First-principles data

TaN (11$\bar{2}$0) (P$\bar{6}$m2)/Ca$_3$VN$_3$ (010) (Cmcm) by r2SCAN+rVV10 with HSE06 band edges (remark: this method failed a lab check: a barrier's change between two metals on one substrate) → Schottky barrier Φ$_n$ 0.39 eV, Schottky barrier Φ$_p$ 1.51 eV
CuGeAsS (R3m) by r2SCAN meta-GGA → elastic constant C$_{11}$ 136 GPa, elastic constant C$_{12}$ 52.5 GPa, elastic constant C$_{13}$ 36.9 GPa, elastic constant C$_{33}$ 162 GPa, elastic constant C$_{44}$ 34.0 GPa, elastic constant C$_{14}$ -10.5 GPa
TlGaSe$_2$ (thallium gallium selenide) (I4/mcm, No. 140) by r2SCAN meta-GGA → clamped-ion permittivity ε$_∞$ computed with the r2SCAN functional 8.49 [experiment: TlGaSe2 (C2/c): electronic permittivity = 7.84 (in the basal plane, 300 K, Wemple-DiDomenico fit to the visible and near-infrared index)]
CdCN$_3$H$_6$I$_3$ (Cc, No. 9), hole-type charge carriers by r2SCAN with spin–orbit coupling → thermopower at 900 K for a doping level of 1e+18 cm⁻³ 729 μV/K, thermopower at 900 K for a doping level of 1e+19 cm⁻³ 530 μV/K, thermopower at 900 K for a doping level of 1e+20 cm⁻³ 332 μV/K, thermopower at 900 K for a doping level of 1e+21 cm⁻³ 134 μV/K
Y$_2$Fe$_2$C$_3$ (yttrium iron carbide) (C2/m, No. 12) by r2SCAN meta-GGA → number of 4d electrons per yttrium atom in filled states 2.1, number of 3d electrons per iron atom in filled states 6.7, normalized first moment of the occupied Fe 3d projected density of states about E$_F$ -2.81 eV, number of 2p electrons per carbon atom in filled states 3.3, normalized first moment of the occupied C 2p projected density of states about E$_F$ -4.02 eV
Hf3Ni2Pt2As4 (Pm) by r2SCAN meta-GGA → density of electronic states at ε$_F$ 0.23 per eV per atom
CsWSbO$_6$ (Ima2, No. 46) by r2SCAN meta-GGA → conduction-band effective mass along b 1.7 m0, effective mass of electrons along the crystallographic a axis 2.2 m0, electron effective mass along c 2.6 m0
Ti$_5$FeZn$_4$ intermetallic (P4/mmm, No. 123) by r2SCAN meta-GGA → d ln M/d ln V 1.75, bulk modulus (K) 119 GPa
La$_4$MgZn$_2$Al intermetallic (R$\bar{3}$m, No. 166) by r2SCAN meta-GGA → width of the hyperbolic frequency range 0.00 eV, average interband dielectric loss factor ε″ over the 800–2500 nm band 30
ScSe (P63/mmc), S substituting for Se (site 1 of 2), 1 in 16 by HSE06 hybrid DFT → DOS within ~0.4 eV of E$_F$ 0.331 states/eV per atom
Zr$_3$GeO$_8$ (I$\bar{4}$2m, No. 121), Ge-on-Zr antisite, 4d site at (0, 0.5, 0.25) by r2SCAN with HSE06 band edges (remark: further charges may be stable) → unpaired electron count at charge +3 1, unpaired electron count at charge 0 0.00, unpaired electron count at charge -2 0.00
RaDyAgS$_3$ (radium dysprosium silver sulfide) (C2/m, No. 12) by r2SCAN+rVV10 shifted to the HSE06 gap (remark: 4f levels left out) → calculated offset of the absorption onset above the band gap 0.68 eV, photon energy at which the direct absorption coefficient reaches 10 μm⁻¹ 3.51 eV, direct optical absorption coefficient α at λ = 589 nm 0.010 per μm, maximum theoretical PV efficiency for a 0.5-micrometer-thick absorber (direct absorption only) 10.9 %
C$_{10}$H$_{10}$CuN$_4$O$_6$ (P2$_1$/c, No. 14) by HSE06 hybrid DFT → calculated E$_g$^dir 3.75 eV
Zr$_4$AlGeC$_2$ (P$\bar{6}$m2, No. 187) by r2SCAN meta-GGA → lightness (L*) 73, redness (a*) 2, colour coordinate b* 2, C* 3
CoNiCu$_{10}$ intermetallic (C2/m, No. 12) by DFT (PBEsol) → net magnetization 0.11 μB/atom
La$_5$BiS$_4$ (lanthanum bismuth sulfide) (C2/m, No. 12) by r2SCAN+rVV10 → unscreened Drude plasma frequency ħω_p 3.63 eV, minimum Drude plasma frequency over polarization directions 3.26 eV, lowest volume plasmon energy E$_p$ 11.69 eV, α$_s$ (opaque sample) 53 %, visible transmittance T$_{vis}$ at a film thickness of 10 nm 64 %, width of the hyperbolic frequency range 0.00 eV